{"compound": "Cd2ZnO3", "space_group": "Cc", "method": "SCAN+rVV10", "remark": "doubtful: it includes the strain energy of another functional's geometry", "ΔEf [eV per atom]": -1.34}
{"compound": "V2Co9Ni", "space_group": "P4/mmm", "method": "r²SCAN", "imaginary part of the interband dielectric function at 3 eV": 26, "imaginary part of the interband dielectric function at 5 eV": 5.2}
{"compound": "AlGa2AuSr", "space_group": "Imm2", "method": "r²SCAN", "ΔEf [eV per atom]": -0.60}
{"compound": "2D heterostructure hafnium diselenide/MgPSe3", "method": "r²SCAN+rVV10 with HSE06 band edges", "remark": "this method failed a lab check: barrier for holes", "valence band offset of MgPSe3 with respect to HfSe2 [eV]": -0.734}
{"compound": "ZrTi2N", "space_group": "Cmmm", "system": "(010) surface, ending in Ti over ZrN", "method": "r²SCAN", "outward relaxation of surface Ti atoms relative to the slab center [Å]": -0.05}
{"compound": "Cu2CdI4", "space_group": "I-42m", "method": "HSE06", "ΔEf [eV per atom]": -0.60}
{"compound": "LaGaN", "space_group": "Cmcm", "method": "HSE06", "computed VBM–CBM gap [eV]": 0.00}
{"compound": "SrCd2N2", "space_group": "P-3m1", "method": "r²SCAN+rVV10", "mean atomic volume [Å^3/atom]": 16.5}
{"compound": "FeBaKO3 (010)", "space_group": "Cmce", "system": "outermost layer K, subsurface O, from the bulk band edges", "method": "HSE06", "valence band maximum below the vacuum level [eV]": 3.97}
{"compound": "Al2Si2S3O3", "space_group": "P1", "method": "PBEsol", "static k value": 10.8}
{"compound": "Mo2W3Ta3", "space_group": "Immm", "method": "r²SCAN", "mean imaginary part of the interband dielectric function from 800 to 2500 nm": 36}
{"compound": "NaPrSe2O8", "space_group": "P-1", "method": "r²SCAN shifted to the HSE06 gap", "long-wavelength limit of the optical refractive index n∞": 1.73, "high-frequency relative permittivity": 2.99, "refractive index n (λ = 589 nm)": 1.75, "Δn(λ → ∞)": 0.057, "birefringence at a wavelength of 589 nm": 0.059, "Vd": 53}
{"compound": "cubic yttrium oxide (111)", "system": "outermost layer 3 O, subsurface 3 O and 3 O", "method": "r²SCAN", "E_surf [J m-2]": 1.07, "measured": "Y2O3 (cubic, Ia-3): mean surface energy 1.66 J/m² (surface enthalpy)"}
{"compound": "Sr6Ru3O14", "space_group": "P3", "method": "HSE06", "high-frequency relative permittivity": 3.85, "real part of the refractive index": 1.96, "n_max − n_min": 0.016, "normal-incidence reflectance below the band gap": 0.106, "electronic part of the polarisability (αel) [Å³ per formula unit]": 41.5}
{"compound": "NbNd2KO6", "space_group": "C2/m", "system": "calculated at 600 K", "method": "r²SCAN", "lattice thermal conductivity (kL) [W/mK]": 2.4, "κL (isotopically pure) [W/mK]": 2.4, "lattice thermal conductivity κL for 100 nm grains [W/mK]": 2.0, "lattice thermal diffusivity αL [mm²/s]": 0.92, "isochoric volumetric heat capacity [MJ/(m³ K)]": 2.57, "anharmonic phonon linewidth as a percentage of phonon frequency (weighted by heat capacity)": 5.4}
{"compound": "Mg3Se2S", "space_group": "Cc", "system": "selenium vacancy, Wyck. 4a, frac. coords. 0.38 0.08 0.13", "method": "r²SCAN+rVV10 with HSE06 band edges", "0–0 transition energy for hole capture starting from charge state +1 [eV]": 1.98, "Franck-Condon shift dFC for capture of a hole by a center of charge +1 [eV]": 1.24, "mean phonon energy Eph for capture of a hole by the +1 charge state [meV]": 23, "lower bound on the electron–phonon coupling strength (Huang–Rhys S) for hole capture at defect charge +1": 53.0, "classical activation energy for non-radiative capture of a hole by the defect with charge +1 [eV]": 0.11, "luminescence peak if a centre of charge +1 captures a hole radiatively [eV]": 0.73}
{"compound": "RuNa3KO5", "space_group": "C2/m", "method": "HSE06", "computed VBM–CBM gap [eV]": 2.63}
{"compound": "VCaSbO6", "space_group": "P-31c", "method": "r²SCAN", "principal component of the electric field gradient at the oxygen site [×10²¹ V/m²]": 5.09, "oxygen electric field gradient (EFG) asymmetry parameter": 0.58, "size of the O NMR quadrupolar coupling CQ [MHz]": 3.15, "O NQR frequency ν_NQR (highest line) [MHz]": 0.892}
{"compound": "In2TaTi3", "space_group": "P4/mmm", "system": "10 GPa", "method": "SOGGA11", "remark": "without LO-TO splitting", "highest optical phonon frequency at Γ [1/cm]": 258}
{"compound": "Mg8RuGa2", "space_group": "C2/m", "method": "r²SCAN", "absorption cross section per particle volume (C_abs/V) for a small sphere immersed in water, 400 to 700 nm [μm²/μm³]": 11, "absorption cross section per particle volume (C_abs/V) for a small sphere immersed in water, 700 to 1350 nm [μm²/μm³]": 4.5}
{"compound": "Sn2UTl3Se6", "space_group": "C2/m", "method": "r²SCAN+rVV10", "6s-projected electron count per Tl site in the occupied bands": 1.9, "mean energy of the filled thallium 6s states measured from the valence band edge [eV]": -4.61, "6p-projected electron count per Tl site in the occupied bands": 1.0, "6d-projected electron count per U site in the occupied bands": 2.7, "5f-projected electron count per U site in the occupied bands": 2.8, "mean energy of the filled uranium 5f states measured from the valence band edge [eV]": -0.93}
{"compound": "AuCuHfMg", "space_group": "F-43m", "method": "r²SCAN", "5d-projected electron count per Hf site in the occupied bands": 3.5, "normalized first moment of the occupied Hf 5d projected density of states about EF [eV]": -2.42, "3d-projected electron count per Cu site in the occupied bands": 9.7, "normalized first moment of the occupied Cu 3d projected density of states about EF [eV]": -3.12, "5d-projected electron count per Au site in the occupied bands": 9.5, "normalized first moment of the occupied Au 5d projected density of states about EF [eV]": -5.58}
{"compound": "zinc blende beryllium selenide", "system": "holes in the valence band", "method": "r²SCAN + spin-orbit coupling", "thermoelectric power (TEP) at 300 K with doping of 1e+18 per cubic centimetre [μV/K]": 490, "thermoelectric power (TEP) at 300 K with doping of 1e+19 per cubic centimetre [μV/K]": 295, "thermoelectric power (TEP) at 300 K with doping of 1e+20 per cubic centimetre [μV/K]": 126, "thermoelectric power (TEP) at 300 K with doping of 1e+21 per cubic centimetre [μV/K]": 43}
{"compound": "Mg4ZrAu5", "space_group": "P4/mmm", "method": "r²SCAN", "ħω_p [eV]": 6.55, "Fermi velocity vF (rms) [×10⁵ m/s]": 9.51, "ρ0λ product [×10⁻¹⁶ Ω m²]": 11.3, "minimum plasma energy ħω_p [eV]": 5.43, "largest principal plasma frequency [eV]": 7.04, "resistivity × MFP along the best axis [×10⁻¹⁶ Ω m²]": 9.75}
{"compound": "Ni9RhPt2", "space_group": "P4/mmm", "method": "r²SCAN", "3d-projected local density of states at the Fermi level per eV per nickel atom": 1.26, "4d-projected local density of states at the Fermi level per eV per rhodium atom": 0.95, "5d-projected local density of states at the Fermi level per eV per platinum atom": 0.47}
{"compound": "NbInSrBaO6", "space_group": "F-43m", "system": "electrons in the conduction band", "method": "HSE06 + spin-orbit coupling", "thermoelectric power (TEP) at 600 K with doping of 1e+18 per cubic centimetre [μV/K]": -828, "thermoelectric power (TEP) at 600 K with doping of 1e+19 per cubic centimetre [μV/K]": -630, "thermoelectric power (TEP) at 600 K with doping of 1e+20 per cubic centimetre [μV/K]": -431, "thermoelectric power (TEP) at 600 K with doping of 1e+21 per cubic centimetre [μV/K]": -234}
{"compound": "CsMgCl3 (cesium magnesium chloride)", "space_group": "P63/mmc", "method": "evGW0 from r²SCAN", "minimum direct band gap (evGW0) [eV]": 8.95, "measured": "band gap 8.5 eV"}
{"compound": "PdCu3N (copper palladium nitride)", "space_group": "Pm-3m", "method": "r²SCAN + spin-orbit coupling", "remark": "The undoped crystal's own electrons and holes change the coefficient by 10 μV/K or more up to 10²⁰ per cm³ at 300 K, up to 10²¹ at 600 K and up to 10²¹ at 900 K, and the second set's often at heavier doping and lower temperature too. Those values, of which some even have their sign reversed, hang on the overlap, and on giving electrons and holes the same relaxation time. r2SCAN can close a real gap. HSE06 gives these bands no gap", "intrinsic S at 300 K [μV/K]": 23, "intrinsic S at 600 K [μV/K]": 2, "intrinsic S at 900 K [μV/K]": -20}
{"compound": "MgB2GeN4", "space_group": "I-42m", "system": "-2.4% uniaxial strain along [100]", "method": "r²SCAN", "lowest zone-center optical phonon frequency (negative if imaginary) [1/cm]": 323.9, "average ε∞": 5.038, "long-wavelength refractive index n∞ averaged over polarisation directions": 2.245}
{"compound": "Mo5Ta", "space_group": "C2/m", "method": "PBEsol", "bulk elastic modulus [GPa]": 269}
{"compound": "Zn2EuSb2", "space_group": "P-3m1", "method": "r²SCAN+rVV10", "G [GPa]": 20.3, "elastic modulus (E) [GPa]": 53.9, "negative ratio of transverse to axial strain": 0.33, "volumetric mass density [g/cc]": 6.75, "B [GPa]": 51.3, "universal elastic anisotropy index": 1.6}
{"compound": "IrCoV2Si2", "space_group": "Pm", "method": "r²SCAN", "hole effective mass along the b axis [m0]": 1.1, "hole effective mass at 10° from the a axis [m0]": 1.1, "valence-band hole effective mass at an angle of 10° to the reciprocal axis c* [m0]": 1.8}